Calculations on the (10-10) surface of ThPtIn (P-62m) (ending in Th over Pt) with r2SCAN meta-GGA yield a surface formation energy of 1.47 J/m2.
Calculations on Pb substituting for As (site 4 of 4) in Hf2Zr2Ni3As8 (P-4m2) (12.5% Pb) with WC yield an electronic density of states near the Fermi level (within about 0.4 eV) of 0.509 states/eV per atom.
Calculations on Hf4GeN2 (Cmcm) with r2SCAN meta-GGA yield a mean Bader basin volume V_Bader of Hf of 14.1 Å³, a mean Bader basin volume V_Bader of Ge of 23.1 Å³ and a mean Bader basin volume V_Bader of N of 12.4 Å³.
With HSE06 hybrid DFT, we obtain for NiLa2GeO6 (P21/c) a largest unsigned sphere-projected magnetic moment among nickel sites of 1.71 μ_B.
Calculations on BiUTe (P4/nmm) with HSE06 hybrid DFT yield a net spin moment of 0.96 μ_B/atom. When it is measured, the saturation moment per atom is 0.7333 μB (single crystal, along c, 2 K, VSM magnetisation against field).
With r2SCAN+D4, we obtain for C4H5F3O3 (P-1) a volume of 9.6 Å³ per atom. Measurements on C4H5F3O3 (P-1) find a volume of 9.98 Å³/atom (100 K, diffraction).
With r2SCAN+rVV10, we obtain for RuIr3O8 (Immm) a ΔEf of -1.05 eV/atom.
With SevenNet-0 (machine-learned potential), we obtain for HfCuN2 (P3m1) a lowest ω_opt(Γ) (< 0 if imaginary) of -47.68 1/cm.
Calculations on ZnCd2Se2Te (I-4m2) with AM05 yield an elastic stiffness c13 of 43.62 GPa, an elastic stiffness c33 of 61.87 GPa, an elastic stiffness c44 of 17.54 GPa, an isotropic Poisson ratio (VRH) of 0.366, a longitudinal acoustic velocity (polycrystalline average) of 3.513 km/s and a vt (polycrystal) of 1.613 km/s.
With r2SCAN+rVV10, we obtain for EuRbGeS4 (P21) an EFG tensor eigenvalue Vzz for Rb of 2.64 ×10²¹ V/m², a quadrupole asymmetry parameter for rubidium of 0.41, an unsigned quadrupole coupling constant (QCC) of Rb of 8.52 MHz, a maximum rubidium nuclear quadrupole resonance (NQR) frequency of 4.38 MHz, an EFG tensor eigenvalue Vzz for Ge of -2.53 ×10²¹ V/m² and a quadrupole asymmetry parameter for germanium of 0.65.
With r2SCAN+rVV10 shifted to the HSE06 gap, we obtain for BiFrTe2 (R-3m) a static index of refraction (electronic only) of 3.29, an electronic dielectric constant of 10.8, an index of refraction n for 589 nm light of 4.66, a birefringence Δn at long wavelengths of 0.338, a birefringence (λ = 589 nm) of 1.229 and a direct optical absorption onset E_onset at 1 μm⁻¹ of 1.83 eV.
With DFT-LDA, we obtain for Si7C (Amm2) (-2% biaxial strain in the (010) plane) a theoretical band gap of 0.00 eV.
Calculations on C6H6O7 (P212121) with r2SCAN+rVV10 yield a distance to the convex hull of 155 meV per atom, a cohesive energy (E_coh) of 5.01 eV/atom and a D_calc of 1.84 g/cc.
Calculations on TaNiP8 (P-31c) with r2SCAN meta-GGA yield a ħω_p (intraband, unscreened) of 2.94 eV, a solar absorptance at zero transmittance of 45 %, a visible light transmittance of a 10 nm film of 24 %, an energy width ΔE of the hyperbolic window of 0.00 eV and a mean ε2 over 800–2500 nm (interband only, no Drude term) of 40.
With r2SCAN+rVV10, we obtain for Mg2Cs3Br5Cl2 (I4/mmm) an unsigned quadrupole coupling constant (QCC) of Cl of 9.75 MHz and a maximum chlorine nuclear quadrupole resonance (NQR) frequency of 4.87 MHz.
With r2SCAN meta-GGA, we obtain for Al7Pd3 (Im-3m) an average Pd Bader charge of -3.32 e and an average Al Bader charge of 1.42 e.
Calculations on ordered Ba0.5Ca0.5Pd2 (F-43m) with r2SCAN meta-GGA yield a real permittivity ε′ at 633 nm of 3.7 and an imaginary dielectric function ε2(633 nm) of 27.
Calculations on P21/m PbTi3O7(100) on P21/m Bi2In4S9(001) with r2SCAN+rVV10 with HSE06 band edges yield a valence band offset ΔEv (positive if lower in Bi2In4S9) of -0.86 eV.
With HSE06+SOC, we obtain for electrons in PtCs2C2 (P-3m1) a maximum PF/τ at room temperature with a Seebeck coefficient of at least 100 μV/K in magnitude of 5.6 ×10¹⁰ W/(m K² s).
Calculations on 2H-elemental silicon (-0.75% biaxial strain in the (0001) plane) with EDIP (force field) yield a volume of 19.8 Å³ per atom. In experiments on unstrained Si (Fd-3m), the volume is 20.02 Å³/atom (298 K, diffraction).
With r2SCAN meta-GGA, we obtain for CuAu6In (P4/mmm) an unsigned quadrupole coupling constant (QCC) of In of 9.46 MHz and a maximum indium nuclear quadrupole resonance (NQR) frequency of 1.58 MHz.
With r2SCAN meta-GGA, we obtain for Zn2AuCu (Pmmn) a real permittivity ε′ at 633 nm of -16 and an imaginary dielectric function ε2(633 nm) of 7.9.
With HISS, we obtain for ordered NaSn0.5Ge0.5Cl3 (R3) (on the lattice of Na2SnGeBr6) (remark: doubtful: a control may not isolate what it is meant to, or may not be quite as described) a theoretical direct gap Eg,dir of 5.528 eV.
Calculations on CaLaZn4 (Imm2) with r2SCAN meta-GGA yield a L* of 83, an a* coordinate in CIELAB color space of 2, a CIELAB b* (+ yellow, − blue) of 3 and a chroma in the CIE L*a*b* colour space of 3.
Calculations on Cr2YC2 (Fddd) with r2SCAN meta-GGA yield an absorption cross section per particle volume (C_abs/V) for a small sphere immersed in water, 400 to 700 nm of 16 μm²/μm³ and an absorption cross section per particle volume (C_abs/V) for a small sphere immersed in water, 700 to 1350 nm of 5.9 μm²/μm³.
With r2SCAN meta-GGA, we obtain for barium aluminum pentafluoride (BaAlF5) (P212121) (at 600 K) a lattice contribution to the thermal conductivity of 1.1 W/m·K, a lattice thermal conductivity κl in the absence of isotopic disorder of 1.1 W/m·K, a lattice thermal conductivity κL for 100 nm grains of 1.0 W/m·K, a thermal diffusivity of the lattice of 0.37 mm²/s, a volumetric heat capacity at constant volume of 2.92 MJ/(m³ K) and a specific-heat-weighted anharmonic phonon linewidth in percent of frequency of 6.6.
Calculations on orthorhombic perovskite praseodymium orthogallate with r2SCAN meta-GGA yield a low-frequency dielectric constant of 21.2. Experimentally, PrGaO3 (Pnma) has a static permittivity of 24.
Calculations on Ba2Zn3AlGe4 (P-4m2) with r2SCAN meta-GGA yield a worst-axis resistivity scaling figure of merit ρ0 × λ of 265 ×10⁻¹⁶ Ω m².
Calculations on MnCrP2O8 (P21/m) with r2SCAN+U yield an electron effective mass along [010] of 1.2 m0 and an electron effective mass along a of 15 m0.
Calculations on F-43m BeTe(110) on Pnma LaCrO3(100) with r2SCAN+rVV10 with HSE06 band edges yield a valence band offset ΔEv (positive if lower in LaCrO3) of 2.74 eV and a conduction band offset ΔEc (positive if lower in LaCrO3) of 0.716 eV.
With r2SCAN with HSE06 band edges, we obtain for a substitutional S impurity at the P site in Sn2Ag3Ge3P6 (I-43m) (in the growth that favours it most) (remark: further charges may be stable) an energy of formation for net charge +1 with the electron chemical potential at the VBM of 1.00 eV and an energy of formation for net charge -1 with the electron chemical potential at the VBM of 1.90 eV.
With r2SCAN meta-GGA, we obtain for a neutral K vacancy in KAu6Sb2 (P4/mmm) (K-rich) a formation enthalpy of 2.02 eV.